Computed values

Li5Sr2Al5 (space group #187)
functional: r²SCAN+rVV10
theoretical band gap: 0.00 eV

(110)-oriented Cu2ZnSiTe2S2 surface (space group #5), terminated by half a plane of Zn over S, from the bulk band edges
functional: r²SCAN
surface electron affinity: 4.27 eV

Ca2PtIrO6 (space group #12)
functional: HSE06
theoretical band gap: 1.51 eV

Cs3P6N11 (space group #213)
functional: r²SCAN
mean electron effective mass: 1.10 m_e

Ca3Al2Ge2 (space group #12)
functional: r²SCAN
states at the Fermi level: 0.31 per eV per atom

PdIrO4 (space group #109)
functional: r²SCAN
plasma frequency: 2.33 eV
rms Fermi velocity: 2.12 ×10⁵ m/s
resistivity times mean free path: 21.2 ×10⁻¹⁶ Ω m²
lowest plasma frequency: 2.09 eV
highest plasma frequency: 2.44 eV
resistivity times mean free path along best axis: 19.6 ×10⁻¹⁶ Ω m²

K2BaMnV2O8 (space group P-3m1)
functional: r²SCAN
volume: 14.8 Å³/atom
expt.: volume 15.02 Å³/atom (293 K, diffraction)

Zr5C4N (space group #166)
functional: PBEsol, harmonic
lowest optical phonon at Γ (negative if imaginary) by PBEsol: 107 cm⁻¹
highest phonon at Γ without the LO shift by PBEsol: 656 cm⁻¹
lowest phonon among the waves that double the cell (negative if imaginary) by PBEsol: 61 cm⁻¹
most imaginary phonon (negative, or 0 if there is none) by PBEsol: 0 cm⁻¹
top of the phonon spectrum by PBEsol: 667 cm⁻¹
mean phonon frequency by PBEsol: 371 cm⁻¹

Cr(SeO3)F (space group #2)
functional: r²SCAN+U
rms displacement at 298 K (Cr, a): 0.061 Å
rms displacement at 298 K (Cr, b): 0.064 Å
rms displacement at 298 K (Cr, c): 0.063 Å
rms displacement at 298 K (Se, a): 0.077 Å
rms displacement at 298 K (Se, b): 0.067 Å
rms displacement at 298 K (Se, c): 0.071 Å

PbTi2GeO6 (space group R3)
functional: r²SCAN, of the electrons alone, at long wavelengths
birefringence: 0.227
refractive index: 2.344

Mg4STe3 (space group #31)
functional: r²SCAN
volume: 30.6 Å³/atom

MgNiGe2 (space group #129)
functional: r²SCAN
electrons per atom (filled shells, Ni 3d): 9.0
band centre from the Fermi level (filled shells, Ni 3d): -2.26 eV
electrons per atom (filled shells, Ge 4s): 1.5
band centre from the Fermi level (filled shells, Ge 4s): -8.77 eV
electrons per atom (filled shells, Ge 4p): 3.1
band centre from the Fermi level (filled shells, Ge 4p): -3.86 eV